Simulation summary

Compound & Space group & System & Functional & Remark & Result & experiment \\
\hline
Cs2RbHg2Br7 & I4/mmm & - & r2SCAN+rVV10 & - & computed band gap 0.28 eV & - \\
MoSTe on ZrS2 & - & - & HSE06 with r2SCAN's spin-orbit shift & unreliable, as it has next to no gap & computed band gap E$_{g}$ of ZrS$_{2}$ 1.98 eV; computed band gap E$_{g}$ of MoSTe 1.49 eV & - \\
Ba3Fe2PbO9 & P-3m1 & - & PBEsol & not the ground state & frequency of the lowest Γ-point optical mode (negative values denote imaginary frequencies) -200.8 cm-1 & - \\
GdBe$_{2}$B$_{4}$O$_{8}$(BO$_{3}$) & Pna2$_{1}$, orthorhombic & - & r2SCAN & - & depth of the opposite-spin VBM below the overall VBM 0.00 eV; conduction band edge splitting ΔE$_{c}$ between spin channels 1.12 eV & - \\
Y$_{3}$Ag$_{3}$Si$_{2}$Ge & P$\bar{6}$2m, hexagonal & - & MACE-MPA-0 (machine-learned potential) & - & elastic stiffness coefficient c$_{44}$ 64.92 GPa; Hill-averaged Poisson ratio 0.242; speed of sound (longitudinal, polycrystalline) 4.949 km s⁻¹; transverse wave speed c$_{T}$ in a polycrystalline solid 2.885 km s⁻¹; Debye temperature Θ$_{D}$ from the average sound velocity 348.1 K & - \\
V6NiIr5 & P2/m & - & r2SCAN & - & maximum ρλ over the transport axes 18.5 ×10⁻¹⁶ Ω m² & - \\
BaAgVTe$_{3}$ (001) & P2$_{1}$/m, monoclinic & 9.5 Å thick layer & PBEsol+DMFT & - & largest persistent d-electron local moment in the paramagnet 2.469 μ_B; largest equal-time local magnetic moment of any d shell 2.797 μ_B & - \\
AgGaAt4 & I-4 & - & r2SCAN+rVV10 & - & volume 41.2 Å³ per atom & - \\
Zr$_{2}$N$_{2}$Se (10$\bar{1}$2) & P6$_{3}$/mmc, hexagonal & Zr termination above N, from the bulk band edges & r2SCAN & - & surface EA 3.41 eV & - \\
CuScS2 & C2/m & - & r2SCAN & - & density 3.95 g/cm^3; E$_{hull}$ (compound itself excluded from the hull) -30 meV per atom; atomisation energy per atom 4.94 eV atom⁻¹ & - \\
Zr$_{6}$P$_{2}$O & C2/m, monoclinic & - & phonons alone in r2SCAN, at 300 K & - & electron mean free path λ at 300 K (r2SCAN, with any SOC correction) 3.9 nm; phonon-limited electrical resistivity at 300 K 60.33 μΩ cm & - \\
ZrRuTe & F$\bar{4}$3m, cubic & - & PET-MAD-S 1.6 (machine-learned potential) & - & volume 20.8 Å³ per atom & - \\
ordered Hg$_{0.75}$Cd$_{0.25}$Te & P$\bar{4}$3m, cubic & - & r2SCAN+rVV10 & - & formation energy per atom -0.25 eV atom⁻¹ & - \\
CuNb$_{2}$Br$_{2}$F$_{12}$ (010) & P$\bar{1}$, triclinic & - & r2SCAN+rVV10 & - & specific surface energy 0.20 J/m2 & - \\
PtCu$_{4}$ & I4/m, tetragonal & - & PBEsol & without LO-TO splitting & top zone-centre optical mode 228 cm-1 & - \\
Pb$_{2}$TeI$_{2}$ & R$\bar{3}$m, rhombohedral & - & r2SCAN+rVV10 & without LO-TO splitting & top zone-centre optical mode 118 cm-1 & - \\
C & Fd-3m & Pt migration by the interstitial mechanism, diamond-cubic, charge 0 & HSE06 & - & migration barrier in all three dimensions 4.70 eV & - \\
Pt$_{2}$Si(112) on Nb$_{5}$Se$_{4}$(100) & - & - & r2SCAN+rVV10 & - & separation work 0.85 J/m2; shortest distance across the interface 2.39 Å; work function difference (Pt$_{2}$Si minus Nb$_{5}$Se$_{4}$) 1.29 eV & - \\
CaZrHf$_{2}$O$_{7}$ & C2, monoclinic & (001) biaxial strain, ε = -1% & PET-MAD-S 1.6 (machine-learned potential) & - & volume 15.2 Å³ per atom & - \\
LiVO$_{3}$ & R3c, rhombohedral & - & HSEsol & - & computed band gap 3.90 eV & LiVO3 (C2/c): band gap = 3.1 eV (powder, 295 K, diffuse reflectance) \\
Al$_{3}$O$_{3}$(PO$_{4}$) & R3m, rhombohedral & - & r2SCAN & - & energy above hull (E$_{hull}$) 18 meV per atom; atomisation energy per atom 6.14 eV atom⁻¹; density 3.34 g/cm^3 & - \\
Y$_{2}$Cu$_{3}$AgGa$_{4}$ & P$\bar{4}$m2, tetragonal & - & r2SCAN & - & maximum ρλ over the transport axes 12.8 ×10⁻¹⁶ Ω m² & - \\
Chevrel-phase CeMo$_{6}$Se$_{8}$ & - & - & r2SCAN & - & centroid of the occupied Se 4p PDOS (E$_{F}$ = 0) -3.53 eV & - \\
BaCuPuTe$_{3}$ & Cmcm, orthorhombic & - & r2SCAN+rVV10 & - & energy separation to the next valence band of the same spin 0.34 eV & - \\
Zr$_{2}$Ir & I4/mcm, tetragonal & - & PBEsol & - & formation energy per atom -0.67 eV atom⁻¹ & - \\
Ca$_{10}$(PO$_{4}$)$_{6}$Se & P$\bar{3}$, trigonal & - & r2SCAN & - & modulus of elasticity in shear 45.3 GPa; modulus of elasticity 116 GPa; ν 0.28; density 3.27 g/cm^3; bulk modulus (K) 87.6 GPa; A$_{U}$ 0.08 & - \\
CaLaPd$_{4}$Ga$_{2}$ & P$\bar{6}$m2, hexagonal & - & r2SCAN & - & position of the reflectivity dip 510 nm; reflectivity at the dip 40 % & - \\
Fe$_{4}$Pd$_{3}$Ni (010) & C2/m, monoclinic & 5.4 Å thick layer & HSE06 & - & net spin moment 1.85 Bohr magnetons per atom & - \\
In$_{3}$GeO$_{6}$ & Cmc2$_{1}$, orthorhombic & - & HSE06+SOC & - & intrinsic a-axis conductivity per unit relaxation time (σ$_{a}$/τ) at T = 300 K 180 ×10¹⁸ per Ω m s; intrinsic a-axis conductivity per unit relaxation time (σ$_{a}$/τ) at T = 600 K 180 ×10¹⁸ per Ω m s; intrinsic a-axis conductivity per unit relaxation time (σ$_{a}$/τ) at T = 900 K 180 ×10¹⁸ per Ω m s; conductivity-to-relaxation-time ratio (undoped, b direction, 300 K) 200 ×10¹⁸ per Ω m s; conductivity-to-relaxation-time ratio (undoped, b direction, 600 K) 200 ×10¹⁸ per Ω m s; conductivity-to-relaxation-time ratio (undoped, b direction, 900 K) 200 ×10¹⁸ per Ω m s & - \\
GaAl$_{6}$N$_{3}$P$_{4}$ & R3m, rhombohedral & neutral $\mathrm{V_{Al}}$ (site 1 of 6), simulation box of 42 atoms & PBEsol & doubtful & net magnetic moment of the simulation cell (spin only) 0.289 μ_B; largest local magnetic moment (spin contribution) 0.047 μ_B & - \\
C4H3F2N & Pbca & at 1 GPa & vdW-DF3-opt1 & - & orientationally averaged effective hole mass (harmonic average) 2.135 mₑ & - \\
Ra$_{3}$Sc$_{2}$AmO$_{9}$ & P$\bar{3}$m1, trigonal & - & HSE06 & - & computed band gap 1.64 eV & - \\